Q: What does DFT (r2SCAN) give for YPd₅Au₂ in I4/mmm, no. 139?
A: The colour CIELAB (L*) is 79, the colour CIELAB (a*) is 2, the colour CIELAB (b*) is 3 and the colour CIELAB (C*) is 4.

Q: What does r²SCAN+rVV10 with HSE06 band edges give for P4/nmm BaHI(001) on P42/mnm TiO2(100)?
A: The valence offset (film less substrate) is 2.17 eV and the conduction offset (film less substrate) is 2.28 eV.

Task: estimate the Boltzmann equation in r²SCAN, with Pb's mass set to 118.7 result for PbNb₂O₆ in C2/c, no. 15 (temperature: 300, mass of: Pb, mass: 118.7).
Answer: mean lattice thermal conductivity at 300 K by the Boltzmann equation in r2SCAN, with one element's mass changed 3.28 W/(m K), lattice thermal conductivity in its best direction at 300 K by the Boltzmann equation in r2SCAN, with one element's mass changed 3.97 W/(m K), lattice thermal conductivity in its worst direction at 300 K by the Boltzmann equation in r2SCAN, with one element's mass changed 2.57 W/(m K), ratio of the best direction's lattice thermal conductivity to the worst's at 300 K by the Boltzmann equation in r2SCAN, with one element's mass changed 1.54, mean lattice thermal conductivity with one isotope of each element at 300 K by the Boltzmann equation in r2SCAN, with one element's mass changed 3.28 W/(m K) and mean width of the phonons, as a share of their frequency, at 300 K by the Boltzmann equation in r2SCAN, with one element's mass changed 2.69 %

Task: estimate the DFT (r2SCAN) result for Sr2Cu2CoO2S2 in I4/mmm.
Answer: bulk over shear modulus 2.02, longitudinal sound speed 5.27 km/s, transverse sound speed 2.88 km/s, mean sound speed 3.21 km/s, Debye temperature 382 K and minimum lattice thermal conductivity 0.98 W/(m K)

Q: What does r²SCAN+U+rVV10 give for C₂H₁₀Cr₂N₂O₇ in C2/c, no. 15?
A: The shear modulus is 12.9 GPa, the Young's modulus is 33.7 GPa, the Poisson ratio is 0.31, the density is 2.27 g/cm³, the hydrostatic bulk modulus is 28.2 GPa and the universal anisotropy index is 1.2.

Task: estimate the r²SCAN+rVV10, from the optical spectrum result for Li6Zn5Mo11N22 in P3m1.
Answer: plasma energy of the free electrons 3.04 eV

Q: What does r²SCAN with HSE06 band edges give for a Pm dopant on a Zr site in Zr(PO₄)F in C2/c, no. 15 (remark: further charges may be stable)?
A: The zero phonon line (electron capture at charge 0) is 4.34 eV, the relaxation energy (electron capture at charge 0) is 1.47 eV, the mean phonon energy (electron capture at charge 0) is 80 meV, the lower bound on the Huang Rhys factor (electron capture at charge 0) is 18.5, the classical barrier to nonradiative capture (electron capture at charge 0) is 1.39 eV and the emission peak if radiative (electron capture at charge 0) is 2.87 eV.

Q: What does r²SCAN+U give for FeGeMoO₆ in P4₂nm, no. 102?
A: The rms displacement at 298 K (Fe, c) is 0.060 Å, the rms displacement at 298 K (Fe, perpendicular to c) is 0.065 Å, the rms displacement at 298 K (Ge, c) is 0.052 Å, the rms displacement at 298 K (Ge, perpendicular to c) is 0.057 Å, the rms displacement at 298 K (Mo, c) is 0.049 Å and the rms displacement at 298 K (Mo, perpendicular to c) is 0.054 Å.

Task: estimate the r²SCAN+rVV10 result for RbYTiS₄ in P2₁/m, no. 11.
Answer: mean electron mass 2.50 m_e

Task: estimate the DFT (PBEsol) result for CoAl in P2₁3, no. 198.
Answer: volume 11.7 Å³/atom

Q: What does DFT (r2SCAN) give for a pair made of a Lu dopant on a Hf site and an Y dopant on a Hf site in monoclinic HfO₂ in P2₁/c, no. 14 (remark: the host may rearrange around Lu_Hf–Y_Hf(+1))?
A: The transition level above valence band (+1/0) is -0.01 eV.

Q: What does r²SCAN with HSE06 band edges give for an Al dopant on a C site in 8H-SiC (Wyck. 2b, frac. coords. 1/3 2/3 0.22) (remark: further charges may be stable)?
A: The zero phonon line (hole capture at charge -1) is 1.96 eV and the mean phonon energy (hole capture at charge -1) is 91 meV.

Q: What does DFT (r2SCAN) give for Sc6HfNb5O24 in P-1?
A: The bulk modulus is 166 GPa.

Q: What does r²SCAN+rVV10 give for BiIn₃Te₄ in Immm, no. 71?
A: The permittivity at 633 nm (ε2) is 23.

Q: What does DFT (r2SCAN) give for Ca₂PtSi in P2₁/m, no. 11?
A: The bulk modulus is 55 GPa.

Task: estimate the SevenNet-0+D3(BJ) (machine-learned potential) result for Rb₂SrSnS₄ in I-42m, no. 121.
Answer: lowest optical phonon at the zone centre (negative if imaginary) 54.07 cm⁻¹

Q: What does r²SCAN+rVV10 give for SrIn₂Se₂S₂ in Cccm, no. 66 (calculated at 600 K)?
A: The lattice thermal conductivity is 1.1 W/(m K), the isotopically pure lattice thermal conductivity is 1.1 W/(m K), the lattice thermal conductivity in 100 nm grains is 0.90 W/(m K), the lattice thermal diffusivity is 0.76 mm²/s, the isochoric heat capacity is 1.49 MJ/(m³ K) and the heat capacity weighted anharmonic linewidth percent of frequency is 5.9.

Q: What does DFT (r2SCAN) give for α-quartz SiO₂?
A: The highest phonon frequency is 1243 cm-1, the highest longitudinal phonon frequency at gamma is 1243 cm-1, the mean phonon frequency is 567 cm-1, the Debye temperature of the mean phonon frequency is 1087 K, the widest phonon gap is 218 cm-1 and the zero point energy is 105.4 meV/atom.
Experiment gives SiO2 (P3221) a Debye temperature of 567 K (from elastic constants, from Voigt-Reuss-Hill speeds of measured elastic constants).

Q: What does MACE-MPA-0+D3(BJ) (machine-learned potential) give for 2H-WS2 in P63/mmc (+2% uniaxial strain along [1-100], other dimensions held)?
A: The energy relative to the unstrained cell is 5.690 meV/atom and the uniaxial stress, positive in tension is 4.945 GPa.

Q: What does r²SCAN+rVV10 with HSE06 band edges give for I-42d AgInSe2(110) on P21/m TiS3(001)?
A: The valence offset (film less substrate) is -0.06 eV and the conduction offset (film less substrate) is -0.26 eV.

Task: estimate the r²SCAN+rVV10 result for C₁₄H₁₁ClF₃N in P-1, no. 2.
Answer: energy of formation -0.30 eV/atom

Task: estimate the DFT (r2SCAN) result for Sc4SeS4 in C2/m.
Answer: interband ε2 (0.5 eV) 11, interband ε2 (0.75 eV) 6.7, interband ε2 (1 eV) 4.8, interband ε2 (1.25 eV) 3.6, interband ε2 (1.5 eV) 2.4 and interband ε2 (2 eV) 1.5

Task: estimate the r²SCAN+U shifted to the HSE06 gap result for CrO(PO₄) in Pnma, no. 62.
Answer: refractive index at long wavelengths 1.97, electronic permittivity 3.89, refractive index at 589 nm 2.05, birefringence at long wavelengths 0.140, birefringence at 589 nm 0.155 and Abbe number 17

Q: What does r²SCAN+rVV10 give for Rb₄Ce₃NpTe₈ in R-3m, no. 166?
A: The site moments (Ce) is 1.05 μB and the site moments (Np) is 3.83 μB.

Task: estimate the r²SCAN+rVV10 with HSE06 band edges result for c-BN(110) with a fcc Al(100) overlayer (remark: this method failed a lab check: a barrier's change between two metals on one substrate).
Answer: electron barrier 3.07 eV and hole barrier 2.72 eV

Task: estimate the DFT-LDA result for Li₂HfBr₆ in P-31m, no. 162.
Answer: bulk modulus 23 GPa

Q: What does DFT (r2SCAN) give for CsAgF₂ in Cmcm, no. 63?
A: The distance to the next valence band is 0.00 eV.

Task: estimate the DFT (r2SCAN) result for the As(3d) photoemission peak of In₂AsP in I-42d, no. 122 (reference: arsenic, in space group 166).
Answer: binding energy from the valence band top 40.08 eV, binding energy shift -1.62 eV, initial state part of the shift -1.83 eV and screening part of the shift 0.21 eV

Task: estimate the DFT-LDA result for VNb₂ in I4/mmm, no. 139.
Answer: lowest optical phonon at the zone centre (negative if imaginary) 173.6 cm⁻¹

Q: What does hybrid DFT (HSE06) give for CuCd2InS4 in I-42m?
A: The net moment is 0.00 μB/atom.

Q: What does DFT (r2SCAN) give for La₂NiRh in Fm-3m, no. 225?
A: The volume is 22.5 Å³/atom.

Task: estimate the DFT (r2SCAN) result for Ag8Cr3O12I2 in P63/m.
Answer: field gradient Vzz (Cr) 1.45 ×10²¹ V/m², field gradient's asymmetry (Cr) 0.21, quadrupole coupling size (Cr) 5.24 MHz, highest NQR line (Cr) 2.64 MHz, field gradient Vzz (I) -13.4 ×10²¹ V/m² and field gradient's asymmetry (I) 0.00